First-principles data

formula & theory & remark & highest phonon wavenumber at q = 0 (without LO–TO splitting) [cm⁻¹] & expt. \\
\hline
rock salt rubidium chloride & optB86b-vdW & without LO-TO splitting & 123 & RbCl (Fm-3m): highest zone-centre phonon 118 cm⁻¹ (film, far-infrared transmission) \\